Computed values

[hybrid DFT (HSE06)] FeC4O4 in Ibam, no. 72, +2% uniaxial deformation along [100], cell otherwise fixed: calculated band gap = 3.1 eV
[DFT (r2SCAN)] AgAu3 in I4/mmm: calculated band gap = 0.0 eV
[hybrid DFT (HSE06)] Cd2GeSiP4 in I-4, no. 82: calculated band gap = 2.1 eV
[DFT (r2SCAN)] wadeite-type SnRb2Si3O9: calculated band gap = 4.9 eV
[r2SCAN+rVV10] AlCuZr5Te2 in Cmc21, no. 36: calculated band gap = 0.0 eV
[r2SCAN+rVV10] Zn2Sr2Sb3 in C2/m, no. 12: calculated band gap = 0.1 eV
[hybrid DFT (HSE06)] Cs2KScF6 in Fm-3m: calculated band gap = 9.2 eV
[PBEsol0+SOC] K2CuIrH6 in P-3m1: calculated band gap = 3.9 eV
[hybrid DFT (HSE06)] LuLiS2 in R-3m, no. 166: calculated band gap = 2.8 eV
[hybrid DFT (HSE06)] Cu3AgO4 in Cmmm: calculated band gap = 0.0 eV
[hybrid DFT (HSE06)] AgNa2K3F9 in C2/m, no. 12: calculated band gap = 0.3 eV
[hybrid DFT (HSE06)] Sr3RaF8 in Pm-3m, no. 221: calculated band gap = 8.1 eV
[hybrid DFT (HSE06)] RbOH·3H2O in P21/c, no. 14: calculated band gap = 6.4 eV
[HISS] SnAg2BeS4 (100) in I-42m, no. 121, t_film = 13.1 Å: calculated band gap = 1.8 eV
[hybrid DFT (HSE06)] Ti2NbGe2 in P4/mbm: calculated band gap = 0.0 eV
[hybrid DFT (HSE06)] La4PN2Te2 in C2/m, no. 12: calculated band gap = 0.8 eV
[DFT (r2SCAN)] Rb2PtI6O18 in R-3, no. 148: calculated band gap = 2.9 eV
[r2SCAN+rVV10] InHgSeBr in P3m1, no. 156: calculated band gap = 1.4 eV
[hybrid DFT (HSE06)] AuCoS2 in P2/c, no. 13: calculated band gap = 0.8 eV
[DFT (r2SCAN)] MoCo2Ir in Amm2: calculated band gap = 0.0 eV
[G0W0 with spin-orbit coupling] Li2CdTiO4 in P4122: calculated band gap = 4.7 eV
[DFT (PBEsol)] VW2Ta2C5 (110) in I4/mmm, no. 139, t_film = 8.7 Å: calculated band gap = 0.0 eV
[hybrid DFT (HSE06)] MgB2C4 in C2/c, no. 15: calculated band gap = 0.4 eV
[GW (G0W0@r2SCAN)] Ge2SiN4 in I-42d, no. 122, uniaxial strain ε = +1% along [001]: calculated band gap = 4.6 eV
[DD-r2SCANH with spin-orbit coupling] ZrMgO3 in R-3, no. 148: calculated band gap = 7.4 eV
[DFT-LDA] Ru2TiGe in P4/mmm, no. 123: calculated band gap = 0.0 eV
[TASK] Sc3Cu3SiSe8 in P-4, no. 81: calculated band gap = 1.7 eV
[rev-vdW-DF2] CIF3 in Cmc21, no. 36, -1.5% (010) biaxial strain: calculated band gap = 3.0 eV
[DFT (r2SCAN)] Ba2C2Te in C2/m, no. 12: calculated band gap = 1.9 eV
[QSGW] BaHgSe2 in Pmc21, on the r2SCAN+rVV10 structure: calculated band gap = 2.1 eV; vs measured: band gap 1.56 eV (optical diffuse reflectance spectroscopy)
[DFT (r2SCAN)] Au8Zn2Sb in C2/m: calculated band gap = 0.0 eV
[HSE12s] ScY3O in Pm-3m, no. 221: calculated band gap = 0.0 eV